Compound  Symmetry  System  experiment  Functional  Remark  Result
C14 ScFe2  -  -  ScFe2 (Fd-3m): volume 14.53 Å³/atom (diffraction)  rVV10  -  cell volume per atom 14.0 A^3/atom
orthorhombic intermetallic Hf4AgIn  Cmmm, #65  -  -  r²SCAN  -  Hf 5d PDOS at E_F (states/eV/Hf atom) 0.77; Ag 4d PDOS at E_F (states/eV/Ag atom) 0.057; In 5s PDOS at E_F (states/eV/In atom) 0.021; In 5p PDOS at E_F (states/eV/In atom) 0.54
orthorhombic cesium copper manganese sulfide (Cs2CuMnS4)  Fddd, #70  -  -  r2SCAN+rVV10 shifted to the HSE06 gap  -  refractive index along the a axis at 589 nm 1.83; refractive index for 589 nm light polarised parallel to the b-axis 2.26; refractive index along the c axis at 589 nm 2.38
orthorhombic NHS7  Pnma, #62  -  -  r2SCAN+rVV10  -  cell volume per atom 21.5 A^3/atom
monoclinic potassium lead magnesium chloride (K2PbMgCl6)  P2_1/c, #14  -  -  r2SCAN+rVV10  -  convex hull distance ΔE_hull 27 meV/atom; cohesive energy (E_coh) 3.49 eV atom⁻¹; D_calc 3.20 g/cc; formation energy E_f calculated with spin–orbit coupling (SOC) -1.992 eV atom⁻¹
ordered Hf0.5Zr0.5O2  Pc, #7  Y(Zr)-F(O) pair, atomically ordered alloy  -  r²SCAN  -  (+/0) charge transition level above the VBM -0.08 eV; (0/2-) charge transition level above the VBM 4.60 eV
β-FeB  Pnma  at 600 K  -  r²SCAN  -  upper cut-off frequency enclosing 50% of the integrated spectral thermal conductivity κ(ω) for 100 nm grains 157 cm⁻¹; upper cut-off frequency enclosing 90% of the integrated spectral thermal conductivity κ(ω) for 100 nm grains 229 cm⁻¹
CeCoIn5  P4/mmm  -  -  r²SCAN  -  Re(ε) at 633 nm -1.8; Im(ε) at 633 nm 29
Cu4GaTe5  R3m  -  -  HSE06  doubtful: it includes the strain energy of another functional's geometry  formation energy -0.15 eV atom⁻¹
orthorhombic intermetallic MnRh5  Amm2, #38  -  -  r²SCAN  -  d_NN(Mn–Rh) 2.66 Å; Rh–Rh nearest-neighbor distance 2.66 Å
NaYMgWO6  P21  -  -  HSE06  -  optical permittivity ε_opt 3.76; refractive index n 1.94; linear birefringence 0.055; normal-incidence reflectivity from ε_∞ 0.102; optical polarizability 13.0 Å³ per formula unit
triclinic ordered Hf0.25Ti0.75O2  P-1, #2  point defect H(i)  -  DD-RSH-CAM  -  (+/0) charge transition level above the VBM 3.39 eV
ZrIr2Pt  P4/mmm  -  -  r²SCAN  -  softest optical mode frequency at q = 0 (negative if unstable) 128.7 cm⁻¹; e-ph resistivity at 300 K (I ∥ ab) 8.400 micro-ohm cm; phonon-limited resistivity along the c axis at 300 K 8.984 micro-ohm cm; electron-phonon mass enhancement parameter λ 0.241; electronic MFP λ_e (T = 300 K) 15.37 nm
orthorhombic MgSnPBi  I2_12_12_1, #24  -  -  r²SCAN  doubtful: the gap is so narrow that the bands may be inverted  effective mass of electrons 0.05 m_0
tetragonal intermetallic NbNiIrGa  I-4m2, #119  -  -  r²SCAN  -  Re(ε) at 633 nm 7.6; Im(ε) at 633 nm 32
monoclinic CsMnICl6  C2, #5  -  -  r2SCAN+U+rVV10  -  n(Cs 5p) per atom summed over filled states 6.0; DOS-weighted average of E − E_VBM over occupied Cs 5p states -6.50 eV; n(Mn 3d) per atom summed over filled states 5.1; DOS-weighted average of E − E_VBM over occupied Mn 3d states -3.49 eV; n(I 5p) per atom summed over filled states 4.3; DOS-weighted average of E − E_VBM over occupied I 5p states -2.56 eV